DFT results

compound & space group & system & measured & functional & remark & result \\
\hline
rocksalt MgO & - & N–Ti complex (N_O–Ti_Mg) & - & PBE0 & - & binding energy (positive if bound) for N_O^× + Ti_Mg^•• -> (N_O-Ti_Mg)^•• 0.31 eV; binding energy (positive if bound) for N_O′ + Ti_Mg^•• -> (N_O-Ti_Mg)^• 2.38 eV; binding energy (positive if bound) for N_O′ + Ti_Mg^• -> (N_O-Ti_Mg)^× 1.38 eV; binding energy (positive if bound) for N_O′ + Ti_Mg^× -> (N_O-Ti_Mg)′ 0.22 eV \\
CaCoB14 & Imma & - & - & r2SCAN & - & mean combined spin moment of each Co atom and the polarization it induces 2.55 μ_B \\
Ru5V2Ge & Pbam & - & - & r2SCAN & - & ratio of absorption cross-section to particle volume for a small sphere suspended in water at wavelengths of 400 to 700 nm 6.2 μm²/μm³; ratio of absorption cross-section to particle volume for a small sphere suspended in water at wavelengths of 700 to 1350 nm 1.9 μm²/μm³ \\
Zn3Ti2 & I4/mmm & - & - & r2SCAN & - & reflectance at a wavelength of 450 nm 48 %; reflectance at a wavelength of 550 nm 49 %; reflectance at a wavelength of 633 nm 53 %; reflectance at a wavelength of 650 nm 54 % \\
CrRh4Ir & Cmmm & - & - & r2SCAN & - & Cr 3d contribution to N(EF) in states per eV per Cr atom 0.76; Rh 4d contribution to N(EF) in states per eV per Rh atom 0.84; Ir 5d contribution to N(EF) in states per eV per Ir atom 0.74 \\
trechmannite AgAsS2 & - & - & - & r2SCAN & - & valence-band separation Ev1 − Ev2 0.00 eV \\
(010)-oriented MnCu2SiS4 surface & Pmn21 & - & - & r2SCAN & - & VBM depth below vacuum 5.33 eV \\
La2N & R-3m & - & - & HSE06 & - & computed bandgap 0.00 eV \\
AuY2Se & Cmcm & - & - & r2SCAN & - & computed Eg^SOC 0.00 eV \\
UCaCsBr6 & P-31c & - & - & r²SCAN+U & - & computed bandgap 2.54 eV \\
Tc4GeSi & P4/mmm & - & - & anisotropic Eliashberg theory in r²SCAN & - & anisotropic Migdal–Eliashberg critical temperature Tc calculated with r²SCAN 1.4 K \\
beta-Si3N4 & - & P–P complex (P_Si–P_Si) & - & r2SCAN & P_Si–P_Si(-6) may not be converged; some electrons of P_Si–P_Si(-6) may be the host's own; some electrons of P_Si(-3) may be the host's own & binding energy (positive if bound) for P_Si′′′ + P_Si′′′ -> (P_Si-P_Si)′′′′′′ -1.78 eV \\
MoSnO4 & Cmmm & - & - & r2SCAN & the magnetic order is undecided & maximum local magnetic moment 1.16 μ_B; magnetization 0.33 T; E(lowest non-FM order) − E(FM) 5 meV per magnetic atom \\
CdTbCsTe3 & Cmcm & - & - & r²SCAN+rVV10 & - & average Bader volume per Cs atom 39.3 Å^3; average Bader volume per Tb atom 18.4 Å^3; average Bader volume per Cd atom 22.1 Å^3; average Bader volume per Te atom 47.3 Å^3 \\
WO2 & P42/mnm & - & - & r²SCAN+U & - & maximum local magnetic moment 1.01 μ_B; magnetization 0.67 T; Fermi-level spin polarization magnitude 100 %; E(lowest non-FM order) − E(FM) 59.5 meV per magnetic atom \\
AuAlTe2 & I-42d & (102) surface & - & r²SCAN+rVV10 & - & specific surface energy 0.36 J/m^2 \\
ZrAl3-type TlPd3 & I4/mmm & - & - & r²SCAN with spin–orbit coupling & The undoped crystal's own electrons and holes change the coefficient by 10 μV/K or more up to 10²¹ per cm³ at 300 K, up to 10²¹ at 600 K and up to 10²¹ at 900 K, and the second set's often at heavier doping and lower temperature too. Those values, of which some even have their sign reversed, hang on the overlap, and on giving electrons and holes the same relaxation time & Sa (undoped, 300 K) 2 μV K⁻¹; Sa (undoped, 600 K) 0 μV K⁻¹; Sa (undoped, 900 K) -9 μV K⁻¹; intrinsic c-axis thermopower at 300 K 15 μV K⁻¹; intrinsic c-axis thermopower at 600 K 10 μV K⁻¹; intrinsic c-axis thermopower at 900 K -21 μV K⁻¹ \\
ZrHfBa2N4 & P4mm & at T = 300 K & - & r2SCAN & - & cubic force at classical thermal amplitudes (% of harmonic) 14; four-phonon scattering as a percentage of all scattering of heat-carrying phonons 11; percent of lattice heat conduction due to interband phonon tunneling 3 \\
Ca8AsP3I4 & R-3m & P-site O, optimal growth conditions for forming the defect & - & r²SCAN+rVV10 with HSE06 band edges & further charges may be stable & formation energy (EF = Eg/2) 0.80 eV \\
MoWO6 & P21/c & - & - & r2SCAN & - & density ρ 5.85 g/cm3; energy above the lowest-energy combination of other phases 3 meV/atom; crystal binding energy relative to isolated atoms 6.02 eV/atom \\
Sr2CuAs2O8 & C2/m & - & - & PBEsol & - & net spin moment 0.00 μB per atom \\
Ta2Cs3S11 & P21/c & - & - & r²SCAN+rVV10 shifted to the HSE06 gap & - & computed onset energy in excess of the band gap Eg 0.03 eV; photon energy hν at the 10 per micron onset of direct absorption 3.36 eV; optical absorption coefficient for vertical transitions at a wavelength of 589 nm 0.00 per μm; limiting efficiency of a 0.5-micrometre-thick solar cell based on the direct absorption spectrum 8.7 % \\
VPt3 & Pm-3m & - & saturation moment per atom 0.025 μB (4.2 K, high-field magnetization to 150 kOe) & r2SCAN & - & magnetization 0.27 T; electron spin polarisation at εF 62 % \\
Ni2VHfGe4 & P4mm & - & - & HSE06 & doubtful & formation enthalpy -0.43 eV/atom \\
Zn2Ru2La2C & C2/m & - & - & r2SCAN & - & electric field gradient (EFG) Vzz at carbon nuclei -2.87 ×10²¹ V/m²; asymmetry parameter of the electric field gradient at C 0.33 \\
Hg3CrO2F6 & C2/m & - & - & r²SCAN+U+rVV10 shifted to the HSE06 gap & - & computed onset energy in excess of the band gap Eg 0.04 eV; photon energy hν at the 10 per micron onset of direct absorption 3.71 eV; optical absorption coefficient for vertical transitions at a wavelength of 589 nm 0.00 per μm; limiting efficiency of a 0.5-micrometre-thick solar cell based on the direct absorption spectrum 10.5 % \\
PuUCa2N4 & P2/m & - & - & r2SCAN & - & U 6d electron count per atom (filled states) 1.9; DOS-weighted average of E − EF over occupied U 6d states -3.87 eV; U 5f electron count per atom (filled states) 2.6; DOS-weighted average of E − EF over occupied U 5f states -1.92 eV; Pu 6d electron count per atom (filled states) 1.6; DOS-weighted average of E − EF over occupied Pu 6d states -3.55 eV \\
ZrYSr2As4 & P2/m & - & - & r²SCAN+rVV10 & - & C44 51.2 GPa; C55 50.5 GPa; C66 37.9 GPa; C15 -21.2 GPa; C25 21.8 GPa; C35 -0.4 GPa \\
BiSr2LiS4 & Imma & - & - & r2SCAN & - & electron effective mass 0.41 m_0 \\
In3Cu3SeS5 & P31m & - & - & optB88-vdW & doubtful: it includes the strain energy of another functional's geometry & formation enthalpy -0.53 eV/atom \\
BaCs4F6 & R-3c & - & - & r2SCAN & - & formation enthalpy -3.16 eV/atom \\
Fe5Ta & Cmmm & - & - & r2SCAN & - & Ta magnetic moment -0.57 μ_B \\